* CClF₃ (Cmc2₁, #36), at 2 GPa: HSE06+BSE binding energy of the lowest zero-momentum exciton 3.879 eV, energy of the first bright exciton 7.116 eV, RI at 589 nm (incl. excitons) 1.559
* In₂F₃ (C2/m, #12): G0W0+BSE binding energy of the lowest zero-momentum exciton 0.497 eV, energy of the first bright exciton 3.062 eV, optical reflectivity at a wavelength of 589 nm 14.60 %, 589 nm refractive index 2.237
* LaSO3Cl (P21/m): HSE06+BSE (remark: doubtful) binding energy of the lowest zero-momentum exciton 1.504 eV, energy of the first bright exciton 4.767 eV, RI at 589 nm (incl. excitons) 1.759
* SrPbMo₂O₈ (I4̄, #82), +1.6% uniaxial strain along [001], other dimensions held: HSE06+BSE binding energy of the lowest zero-momentum exciton 1.161 eV, energy of the first bright exciton 3.704 eV, RI at 589 nm (incl. excitons) 2.253
* C10H10O4Se2 (P-1), on the lattice of C10H10O4S2: HSE06+BSE binding energy of the lowest zero-momentum exciton 1.099 eV, energy of the first bright exciton 2.834 eV, RI at 589 nm (incl. excitons) 2.036
* C₂H₃N (P2₁/c, #14), at 1.5 GPa: HSE06+BSE binding energy of the lowest zero-momentum exciton 3.454 eV, energy of the first bright exciton 6.165 eV, RI at 589 nm (incl. excitons) 1.688; vs measured: C2H3N (P21/c): refractive index = 1.459 (film, at 670 nm, 140 K, two-laser interferometry)
* C₆H₁₄O₅ (C2, #5), at 3 GPa: HSE06+BSE binding energy of the lowest zero-momentum exciton 1.696 eV, energy of the first bright exciton 6.369 eV, RI at 589 nm (incl. excitons) 1.655
* monoclinic BaCO3 (P21/m): HSE06+BSE binding energy of the lowest zero-momentum exciton 2.318 eV, RI at 589 nm (incl. excitons) 1.754; vs measured: BaCO3 (aragonite type, Pnma): refractive index = 1.62 (average over the principal directions)
* NaCN (Cc), at 0.5 GPa: HSE06+BSE binding energy of the lowest zero-momentum exciton 2.495 eV, energy of the first bright exciton 4.181 eV, RI at 589 nm (incl. excitons) 1.638; vs measured: NaCN (B1, Fm-3m) at ambient pressure: refractive index = 1.452 (at 589 nm)
* α-cristobalite-like CO₂: HSE06+BSE binding energy of the lowest zero-momentum exciton 0.901 eV, energy of the first bright exciton 8.252 eV, RI at 589 nm (incl. excitons) 1.807; vs measured: CO2 (solid, Pa-3): refractive index = 1.41 (at 589 nm)
* Ba₂HgO₂Br₂ (C2/m, #12): HSE06+BSE binding energy of the lowest zero-momentum exciton 1.288 eV, energy of the first bright exciton 4.530 eV, RI at 589 nm (incl. excitons) 2.087
* K₂MgC₂O₆ (R3̄m, #166): G0W0+BSE binding energy of the lowest zero-momentum exciton 2.643 eV, RI at 589 nm (incl. excitons) 1.611
* KAg₂BiCl₆ (R3̄, #148): HSE06+BSE binding energy of the lowest zero-momentum exciton 1.147 eV, energy of the first bright exciton 3.357 eV, RI at 589 nm (incl. excitons) 1.962
* BeSe (P3̄m1, #164): HSE06+BSE binding energy of the lowest zero-momentum exciton 0.602 eV, energy of the first bright exciton 4.840 eV, RI at 589 nm (incl. excitons) 2.465
* ZnO₂ (Pa3̄, #205), +1.5% uniaxial strain along [111]: HSE06+BSE binding energy of the lowest zero-momentum exciton 1.093 eV, energy of the first bright exciton 3.478 eV, RI at 589 nm (incl. excitons) 1.914
* NaLi₂BiI₆ (R3, #146): HSE06+BSE binding energy of the lowest zero-momentum exciton 0.539 eV, energy of the first bright exciton 3.001 eV, RI at 589 nm (incl. excitons) 2.634